First-principles data

r²SCAN+rVV10 predicts that Bi₂AuAgBa (space group P2₁/m) has a computed band gap with spin-orbit coupling of 0.00 eV.
HSE06 predicts that AlZn₄TlLi₂S₈ (space group P-42m) has a computed band gap with spin-orbit coupling of 2.86 eV.
r²SCAN gives IrRhMoW (space group Pmmm) a computed band gap with spin-orbit coupling of 0.00 eV.
Experimentally, CuInTe2 (I-42d) has a band gap of 0.95 eV. HSE06 predicts that copper indium telluride (space group R3m) has a computed band gap with spin-orbit coupling of 0.00 eV.
r²SCAN+U predicts that Ba4MnTa3O12 (space group Im-3m) has a computed band gap with spin-orbit coupling of 0.00 eV.
In the lab, CuTe2 (Pa-3) shows a band gap of 0 eV (a metal, no gap). HSE06 gives copper ditelluride (space group Pnnm) a computed band gap with spin-orbit coupling of 0.00 eV.
HSE06 gives YBa₃Te₄ (space group P2/c) a computed band gap with spin-orbit coupling of 0.00 eV.
As measured, Rh2Te (phase not stated) has a band gap of 0 eV (a metal, no gap). r²SCAN predicts that Rh₂Te (space group Pnma) has a computed band gap with spin-orbit coupling of 0.00 eV.
HSE06 predicts that NaCdBi (space group P63mc) has a computed band gap with spin-orbit coupling of 0.00 eV.
r²SCANh predicts that TiZr₂₃O₂₄N₁₆ (space group Pmm2) has a computed band gap with spin-orbit coupling of 3.71 eV, a density of 5.06 g/cm³ and an energy above competing phases of 20 meV/atom.
r²SCAN gives In₂Au₁₀Ba (space group Fmmm) a computed band gap with spin-orbit coupling of 0.00 eV.
HSE06 predicts that BiInAu₂ (space group R-3m) has a computed band gap with spin-orbit coupling of 0.00 eV.
r²SCAN gives Sc₈Ge₃PTe₄ (space group R-3m) a computed band gap with spin-orbit coupling of 0.00 eV.
r²SCAN predicts that ZnAu₄Y₂Ca (space group R-3m) has a computed band gap with spin-orbit coupling of 0.00 eV.
r²SCAN gives Sn₃In₃U₂ (space group Pmmm) a computed band gap with spin-orbit coupling of 0.00 eV.
r²SCAN+rVV10 predicts that Bi₄AlSr₄ (space group P4₂/nmc) has a computed band gap with spin-orbit coupling of 0.00 eV.
r²SCAN predicts that Cu₂Bi₃Sb₃O₁₄ (space group R-3m) has a computed band gap with spin-orbit coupling of 0.00 eV.
r²SCAN predicts that La2IrAuC (space group P4/mmm) has a computed band gap with spin-orbit coupling of 0.00 eV.
r²SCAN gives ZnAu₆Pd₅ (space group Cmmm) a computed band gap with spin-orbit coupling of 0.00 eV.
r²SCAN's bands with HSE06's correction to the gap (with spin-orbit coupling) predicts that Ba2GeAs2P2 (space group I212121) (temperature: 600, carriers: electrons, doping: 19) has a computed band gap with spin-orbit coupling of 1.22 eV.
r²SCAN predicts that LaAu5Al2 (space group Immm) has a computed band gap with spin-orbit coupling of 0.00 eV.
r²SCAN+U+rVV10 gives Cr₂Tl₃Cl₇ (space group I4/mmm) a computed band gap with spin-orbit coupling of 0.00 eV.
r²SCAN+rVV10 gives CmPSe₄ (space group P-1) a computed band gap with spin-orbit coupling of 1.49 eV.
r²SCAN predicts that Ga₄Ir₂CoCa (space group R-3m) has a computed band gap with spin-orbit coupling of 0.00 eV.